{"formula": "barium copper tin oxide Ba4Cu3SnO9", "sg": "Pm-3n", "xc": "r2SCAN", "ΔE_hull [meV/atom]": 35, "cohesive energy (E_coh) [eV/atom]": 4.87, "mass density [g cm⁻³]": 6.56, "formation energy E_f calculated with spin–orbit coupling (SOC) [eV/atom]": -2.007}
{"formula": "iron nickel copper nitride Fe2NiCuN", "sg": "P4/mmm", "xc": "r2SCAN", "plasma frequency [eV]": 3.47, "Fermi-surface rms average of vF [×10⁵ m/s]": 2.75, "resistivity–mean free path product (ρλ) [×10⁻¹⁶ Ω m²]": 13.5, "ħω_p,min [eV]": 3.47, "maximum Drude plasma frequency [eV]": 3.49, "ρλ product along the best axis [×10⁻¹⁶ Ω m²]": 13.0}
{"formula": "TaNb2B4", "sg": "Immm", "case": "(001) surface, ending in Nb over B", "xc": "r2SCAN", "work function φ [eV]": 4.0}
{"formula": "lanthanum palladium gallium germanide LaPdGaGe2", "sg": "I-4m2", "xc": "r2SCAN", "enthalpy of formation [eV/atom]": -0.7}
{"formula": "YBO3", "sg": "Cmcm", "xc": "r2SCAN", "ΔE_hull [meV/atom]": 0.0, "cohesive energy (E_coh) [eV/atom]": 7.14, "mass density [g cm⁻³]": 4.50}
{"formula": "monoclinic gallium oxide", "case": "C_O–Ge_Ga", "xc": "r2SCAN", "metastable transition level ε(4+/3+) measured from the VBM [eV]": 0.57, "metastable transition level ε(3+/2+) measured from the VBM [eV]": 1.14, "metastable transition level ε(2+/1+) measured from the VBM [eV]": 0.53}
{"formula": "FeNi5", "sg": "Cmmm", "case": "(010) surface, 5.2 Å film", "xc": "PBEsol", "highest spin moment of any atom [μB]": 2.782}
{"formula": "SrAlO2F", "sg": "P-1", "xc": "the learned potential PET-MAD, at its own relaxed structure and not DFT's", "equilibrium volume predicted by a machine-learned interatomic potential [Å3/atom]": 12.88, "formation energy from a machine learning potential at its own optimized geometries [eV/atom]": -3.499, "MLIP energy above competing phases (MLIP-relaxed structures) [meV/atom]": 125}
{"formula": "CuInHfSe2S", "sg": "Cmcm", "xc": "r2SCAN", "mh* (∥ b) [mₑ]": 0.25, "hole effective mass along [001] [mₑ]": 0.42, "a-axis hole effective mass [mₑ]": 1.0}
{"formula": "barium nickel tantalate", "sg": "P-3m1", "case": "at 300 K", "xc": "r²SCAN+U", "phononic part of the thermal conductivity for heat flow along the crystallographic a axis [W/mK]": 6.4, "LTC along the b-axis [W/mK]": 6.4, "lattice thermal conductivity along the c axis [W/mK]": 5.3}
{"formula": "Mg-Hf-Pd compound Mg5HfPd4", "sg": "P4/mmm", "xc": "r2SCAN", "atomic volume [Å3/atom]": 17}
{"formula": "C2/m CuAl(001) on P-4m2 InGaAs2(100) [zincblende (110)]", "xc": "r²SCAN+rVV10", "minimum interfacial distance [Å]": 2.40, "interface dipole (ID) [eV]": 0.09}
{"formula": "RbNbO3", "sg": "P4mm", "case": "interstitial H", "xc": "r²SCAN with HSE06 band edges", "transition level ε(1+/0) measured down from the CBM [eV]": 0.01}
{"formula": "FeV2(PO4)3", "sg": "P-1", "xc": "r²SCAN+U", "magnetization [T]": 0.38}
{"formula": "amorphous O0.6In0.4", "case": "Se_O", "xc": "HSE06", "remark": "this method failed its lab check; a learned potential made the glass; often metastable", "standard deviation of the (+2/+1) charge transition level above the VBM across sites [eV]": 0.23}
{"formula": "hafnium zirconium platinum antimonide Hf2ZrPt4Sb4", "sg": "I-42m", "case": "V_Hf, in the growth that favours it most", "xc": "r²SCAN with HSE06 band edges", "defect formation energy ΔHD,q (q = 0, EF = EV) [eV]": 3.37, "defect formation energy ΔHD,q (q = -1, EF = EV) [eV]": 3.56, "defect formation energy ΔHD,q (q = -2, EF = EV) [eV]": 3.92, "defect formation energy ΔHD,q (q = -3, EF = EV) [eV]": 4.45, "defect formation energy ΔHD,q (q = -4, EF = EV) [eV]": 5.16}
{"formula": "magnesium scandium selenide MgSc5Se6", "sg": "C2/m", "xc": "r2SCAN", "enthalpy of formation [eV/atom]": -1.7}
{"formula": "ScBSe3", "sg": "R-3c", "xc": "LAK", "calculated minimum vertical band gap [eV]": 1.974}
{"formula": "Ta-Nb compound TaNb", "sg": "P21/m", "xc": "r2SCAN", "elastic tensor component C44 [GPa]": 45.5, "elastic tensor component C55 [GPa]": 55.0, "elastic tensor component C66 [GPa]": 51.4, "elastic tensor component C15 [GPa]": -0.4, "elastic tensor component C25 [GPa]": 5.6, "elastic tensor component C35 [GPa]": -6.4}
{"formula": "Pt3Bi2S2", "sg": "I213", "case": "holes", "xc": "r²SCAN + spin-orbit coupling", "remark": "The undoped crystal's own electrons and holes change the coefficient by 10 μV/K or more up to 10²¹ per cm³ at 300 K, up to 10²¹ at 600 K and up to 10²¹ at 900 K, and the second set's often at heavier doping and lower temperature too. Those values, of which some even have their sign reversed, hang on the overlap, and on giving electrons and holes the same relaxation time. r2SCAN can close a real gap", "thermoelectric power (TEP) at 300 K with doping of 1e+18 per cubic centimetre [uV/K]": -11, "thermoelectric power (TEP) at 300 K with doping of 1e+19 per cubic centimetre [uV/K]": -11, "thermoelectric power (TEP) at 300 K with doping of 1e+20 per cubic centimetre [uV/K]": -11, "thermoelectric power (TEP) at 300 K with doping of 1e+21 per cubic centimetre [uV/K]": -5}
{"formula": "tantalum pentoxide", "sg": "Pmmn", "case": "-1.5% uniaxial strain along [010]", "experimental value": "unstrained Ta2O5 (Amm2): band gap 4.0 eV (powder, diffuse reflectance)", "xc": "LDA", "calculated minimum vertical band gap [eV]": 2.930}
{"formula": "Li-Ag-Sn compound Li2AgSn", "sg": "F-43m", "xc": "PBEsol", "enthalpy of formation [eV/atom]": -0.4}
{"formula": "Sc4Rh2NiGa", "sg": "R-3m", "case": "Y substituting for Sc (next to 1 Ga, 3 Ni, 4 Rh and 6 Sc), 1 in 16", "xc": "r2SCAN", "DOS within ~0.4 eV of EF [states/eV per atom]": 0.562}
{"formula": "cesium metavanadate", "sg": "Pbcm", "xc": "r2SCAN", "cesium electric field gradient (Vzz) [×10²¹ V/m²]": -2.67, "quadrupole asymmetry parameter for cesium": 0.28, "absolute value of the nuclear quadrupole coupling constant of cesium [MHz]": 0.222, "highest NQR transition frequency for Cs [MHz]": 0.047, "vanadium electric field gradient (Vzz) [×10²¹ V/m²]": -3.82, "quadrupole asymmetry parameter for vanadium": 0.79}
{"formula": "Mg8CuAu2", "sg": "Immm", "xc": "r2SCAN", "wavelength of the reflectance dip [nm]": 700, "reflectance at the local minimum of the reflection spectrum [%]": 64}
{"formula": "sodium cobalt manganese chloride NaCoMnCl6", "sg": "C2/c", "xc": "r²SCAN+U shifted to the HSE06 gap", "calculated absorption onset relative to the band gap [eV]": 0.06, "direct absorption coefficient at 589 nm [per μm]": 0.53, "limiting efficiency of a 0.5-micrometre-thick solar cell based on the direct absorption spectrum [%]": 23.2}
{"formula": "YNi2PaO6", "sg": "P21/c", "xc": "r²SCAN+U", "number of 4d electrons per yttrium atom in filled states": 1.2, "normalized first moment of the occupied Y 4d projected density of states about the VBM [eV]": -2.84, "number of 3d electrons per nickel atom in filled states": 8.2, "normalized first moment of the occupied Ni 3d projected density of states about the VBM [eV]": -2.95, "number of 6d electrons per protactinium atom in filled states": 1.6, "normalized first moment of the occupied Pa 6d projected density of states about the VBM [eV]": -3.41}
{"formula": "hafnium titanium vanadium nitride Hf3TiVN5", "sg": "R3m", "case": "neutral vanadium antisite on the Ti site, 40-atom cell", "xc": "r2SCAN", "remark": "doubtful: the cells may be in different spin or electronic states, so their differences needn't come from the stated change", "DOS within ~0.4 eV of EF [states/eV per atom]": 0.342, "spin polarization P close to the Fermi level [%]": 7.10, "total spin moment ms of the cell [μB]": 6.916, "highest spin moment of any atom [μB]": 1.552}
{"formula": "lanthanum yttrium sulfide LaYS2", "sg": "R-3m", "xc": "r2SCAN", "lattice constant a [Å]": 3.996, "c [Å]": 20.15, "mass density [g cm⁻³]": 5.218, "nearest-neighbor distance averaged over all atoms [Å]": 2.813, "separation of the closest pair of atoms [Å]": 2.770}
{"formula": "EuAl3", "sg": "P63/mmc", "case": "(11-23) surface", "xc": "r2SCAN", "surface formation energy [J m⁻²]": 1.0}
{"formula": "AgIn3P2Te2", "sg": "P-4m2", "case": "Ag on In's site, site 1d at 0 0 0.5, in the growth that favours it most", "xc": "r²SCAN+rVV10 with HSE06 band edges", "remark": "further charges may be stable", "ΔHf (EF = E_VBM + Eg/2) [eV]": 1.21}
{"formula": "lanthanum silicide La4Si3", "sg": "I-43d", "xc": "r2SCAN", "Fermi-level DOS projected onto La 5d orbitals (per eV per La atom)": 0.037, "Fermi-level DOS projected onto La 4f orbitals (per eV per La atom)": 0.003, "Fermi-level DOS projected onto Si 3p orbitals (per eV per Si atom)": 0.011}